DFT results

With r2SCAN + SOC, we obtain for conduction electrons in β-distrontium silicate [P21/c, monoclinic] a thermopower S with 1e+18 carriers/cm³ at 600 K of -479 μV/K, a thermopower S with 1e+19 carriers/cm³ at 600 K of -284 μV/K and a thermopower S with 1e+20 carriers/cm³ at 600 K of -114 μV/K. With HSE06 hybrid DFT, we obtain for Zr2Ag2ZnF14 [C2/m, monoclinic] a cell length a of 9.100 Å, a lattice parameter b of 6.667 Å, a c-axis length of 9.186 Å, a theoretical density of 4.347 g/cc, a mean nearest-neighbour (NN) spacing of 2.035 Å and a ∠(a, c) of the conventional cell of 89.98 degrees. With r2SCAN+rVV10, we obtain for the (40-1) surface of Bi2OS2 [C2/m] (ending in half a plane of Bi over S (out of OS), O (out of OS), half a plane of Bi and S, from the bulk band edges) a CBM depth below vacuum of 3.4 eV. With r2SCAN meta-GGA, we obtain for NdYS3 [Pnma, orthorhombic] an electron mass parallel to the b-axis of 0.38 mₑ, a c-axis electron effective mass of 0.40 mₑ and an electron effective mass along the a axis of 0.44 mₑ. Calculations on RbYbS2 [R-3m, rhombohedral] with HSE06 hybrid DFT yield a max abs(m) in Yb atomic spheres of 0.97 μB. Calculations on Ta4Cr3 [I4/mmm, tetragonal] (at the lattice parameters of Ta4Mo3) with DFT-LDA yield an electronic density of states near the Fermi level (within about 0.2 eV) of 1.315 states/eV per atom. Calculations on MgP2 [P43212, tetragonal] (T = 300 K) with r2SCAN meta-GGA yield a size of cubic forces relative to harmonic forces in per cent for classical thermal motion of 19, a four-phonon percentage of the total scattering rate of heat-carrying phonons of 7 and a percentage of lattice thermal conductivity from wave-like tunnelling of 2. Calculations on Y2Au4AlSi3 [P-4m2, tetragonal] with r2SCAN meta-GGA yield a reflectivity at 450 nm of 50 %, a reflectivity at 550 nm of 49 %, a reflectivity at 633 nm of 50 % and a reflectivity at 650 nm of 49 %. Calculations on SrPt2SnBi [P21/m, monoclinic] with r2SCAN+rVV10 yield a Re(ε) at 633 nm of -5.9 and an imaginary part of the relative permittivity at 633 nm of 15. Calculations on Sr2Cd3O5 [Cmmm, orthorhombic] with PET-OMat-S (machine-learned potential) yield a lowest zone-center optical phonon frequency (negative if imaginary) of -141.3 1/cm. Calculations on Hf2TiS6 [R-3, rhombohedral] (pressurized to 2 GPa) with HSE06+D3(BJ) yield a computed band gap of 1.1 eV. Calculations on PtAu2Sn4 [C2/m] with r2SCAN meta-GGA yield a reflectance dip wavelength of 580 nm and a minimum reflectance of the dip of 64 %. Calculations on SrCaMg4N4 [C2/m, monoclinic] with HSE06 hybrid DFT yield a computed band gap of 3.1 eV. Experiment gives Ca6SiGeO2 (alloy, Pnma) a band gap of 0.84 eV (diffuse reflectance). Calculations on Ca6SiGeO2 [Fm-3m, cubic] with HSE06 hybrid DFT yield a computed band gap of 0.5 eV. With r2SCAN meta-GGA, we obtain for V5W2Mo [I4/mmm, tetragonal] (remark: metallic, and in good metals electrons carry most of the heat) a K/μ of 4.54, a longitudinal sound velocity of 5.15 km s⁻¹, a transverse elastic wave velocity vt of 2.12 km s⁻¹, an average sound velocity of 2.40 km s⁻¹, a Debye temperature (ΘD) of 296 K and a minimal lattice thermal conductivity (k_min) of 0.89 W/(m K). With r2SCAN meta-GGA, we obtain for Zr7N6H2 [R-3m] an incompressibility of 237 GPa.